tetragonal Cu2CdGeSe4 by DFT-HSE06 -> formation energy from the elements -0.47 eV per atom
V3Co [Pm-3n] by DFT-PBEsol (remark: without LO-TO splitting) -> highest Γ-point phonon frequency 382 cm-1
PbPo(BO3)2 [R-3] by r2SCAN+rVV10 -> effective mass of electrons 0.89 mₑ
Zr4In5N3 [P-3m1, No. 164], (0001) face by RPBE -> ΔE_H (RPBE) 0.78 eV
HfTiO4 [P2/c, No. 13] by DFT-r2SCAN -> B0 201 GPa [expt.: HfTiO4 (columbite-type (alpha-PbO2), disordered cations, Pbcn): bulk modulus = 147 GPa (ceramic, 300 K, high-pressure x-ray diffraction)]
AlInB4P4As2 [P-4m2, No. 115], 1/1 SL by DFT-HSE06 -> calculated band gap 0.88 eV
MnF3 [C2/m, No. 12] by PET-OMat, harmonic (on a structure that the potential relaxed and DFT didn't) -> minimum optical mode frequency at Γ from a machine-learning force field (MLFF, imaginary modes negative) 82 cm-1, highest Γ-point phonon frequency without LO-TO splitting (machine-learning potential) 658 cm-1, MLIP-predicted frequency of the softest cell-doubling mode (negative for an unstable mode) 52 cm-1, largest imaginary phonon frequency from a machine-learning potential (given as negative, 0 if none) 0 cm-1, MLIP maximum phonon frequency 690 cm-1, MLIP-predicted mean phonon wavenumber 275 cm-1
SbNbC2, 2D form, bilayer, 0° twist, Sb atop Nb by HSE03 -> calculated band gap 0.00 eV